Calculated properties

Formula & Space group & System & Theory & Remark & Result & measured \\
\hline
AlBN$_2$ & Cm & - & MN15 & - & calculated direct band gap 6.400 eV & - \\
BaRu2Si2 & Fddd & (101) surface & DFT (r2SCAN) & - & surface energy 1.3 J/m² & - \\
GaInZnTe$_2$Se$_2$ & P1 & at 300 K & r2SCAN+rVV10 & - & median free path of the heat carriers 95 nm; median group velocity of heat-carrying phonons 1.9 km/s; median phonon lifetime (heat-carrying modes) 48 ps & - \\
Fe$_6$TaTi$_5$ & Cmmm & - & DFT (r2SCAN) & - & saturation magnetic polarisation J$_s$ 0.085 T; Fermi-level spin polarization 67 % & - \\
Al$_2$Ba$_3$P$_4$(001) slab & Pnma & Ba-terminated, with P beneath, from the bulk band edges & hybrid DFT (HSE06) & - & surface ionization potential 3.2 eV & - \\
Ni$_4$LaSi & Cmmm & - & DFT (r2SCAN) & - & superconducting pairing gap 0.017 meV; λ$_L$ 59 nm; superconducting coherence length 3200 nm; Sommerfeld constant γ including the electron-phonon factor (1 + λ) 13 mJ/(K² mol of formula units); DOS at E$_F$ summed over both spin channels 0.67 per eV per atom; unscreened plasma energy ħω_pl 3.9 eV & - \\
ScAgCa$_2$Te$_4$ & P2/m & positive charge carriers (holes) & HSE06 + spin-orbit coupling & - & thermopower at 900 K for a doping level of 1e+18 cm⁻³ 265 uV/K; thermopower at 900 K for a doping level of 1e+19 cm⁻³ 393 uV/K; thermopower at 900 K for a doping level of 1e+20 cm⁻³ 218 uV/K; thermopower at 900 K for a doping level of 1e+21 cm⁻³ 91 uV/K & - \\
PtCr$_3$ & Pm$\bar{3}$n & - & DFT (r2SCAN) & - & magnetic moment 0.0 μB/atom & - \\
Tl$_2$MgC$_2$O$_6$ & R$\bar{3}$ & - & hybrid DFT (HSE06) & - & calculated electronic band gap 3.6 eV & - \\
CuPd$_3$Mg$_4$ & R$\bar{3}$m & - & hybrid DFT (HSE06) & - & calculated electronic band gap 0.0 eV & - \\
NiInF$_3$ & Pm$\bar{3}$m & - & DFT (PBEsol) & - & mean atomic volume 13 Å3/atom & - \\
Ga$_2$AsP(112) [zincblende (110)] on a GdScO$_3$(100) substrate & - & - & r2SCAN+rVV10 with HSE06 band edges & 4f levels left out & valence band offset ΔE$_v$ (positive if lower in the substrate) 2.96 eV; conduction band offset ΔE$_c$ (positive if lower in the substrate) -1.56 eV & - \\
IrRh$_3$Fe & P2$_1$/m & - & DFT (r2SCAN) & - & EFG V$_{zz}$ (Fe) 0.84 ×10²¹ V/m²; (V$_{xx}$ − V$_{yy}$)/V$_{zz}$ at the Fe site 0.39 & - \\
ScBiS$_2$ & C2/c & - & r2SCAN+rVV10 & - & N_6s(E$_F$) of Bi in states/(eV·Bi atom) 0.026; N_6p(E$_F$) of Bi in states/(eV·Bi atom) 0.40; N_3d(E$_F$) of Sc in states/(eV·Sc atom) 0.025; N_3p(E$_F$) of S in states/(eV·S atom) 0.018 & - \\
Lu2O2Te & P-3m1 & - & r2SCAN+D3(BJ) & - & reciprocal of the direction-averaged inverse hole effective mass 0.362 mₑ & - \\
Mg2ZnHgTe4 & Aem2 & - & DFT (PBEsol) & - & mean atomic volume 32 Å3/atom & - \\
Mo$_2$TaSe$_6$ & C2/m & - & r2SCAN+rVV10 & - & formation energy from the elements -0.7 eV per atom & - \\
MnSc2ZrS6 & R3 & - & DFT (r2SCAN) & - & formation energy from the elements -1.8 eV per atom & - \\
BaSi$_2$ & P6/mmm & - & DFT (PBEsol) & without LO-TO splitting & maximum zone-center phonon frequency (no LO-TO splitting) 438 cm^-1 & BaSi2 (orthorhombic, Pnma): highest zone-centre phonon 486 cm⁻¹ (film, Raman microscopy) \\
C$_4$H$_{10}$N$_8$O$_6$Sr & P$\bar{1}$ & - & r2SCAN+rVV10 & - & mean atomic volume 9 Å3/atom & volume 9.76 Å³/atom (153 K, diffraction) \\
Be$_2$SiC$_2$ & P$\bar{4}$m2 & - & DFT (r2SCAN) & - & density 2.87 g/cm3; E$_{hull}$ (compound itself excluded from the hull) 241 meV/atom; cohesive energy per atom 5.55 eV per atom & - \\
Rb2NaZrOF5 & I4mm & - & r2SCAN+D3(BJ)-ATM & doubtful & electron effective mass 6.05 mₑ & - \\
AlCdNiZr & P$\bar{6}$m2 & - & r2SCAN+rVV10 & - & near-Fermi-level density of states (DOS, window half-width ≈ 0.2 eV) 0.393 states/eV per atom & - \\
AuNi$_8$Sc$_3$ & R3m & - & DFT (r2SCAN) & - & density 8.43 g/cm3; E$_{hull}$ (compound itself excluded from the hull) -12 meV/atom; cohesive energy per atom 4.85 eV per atom; density of states at the Fermi level 0.67 per eV per atom & - \\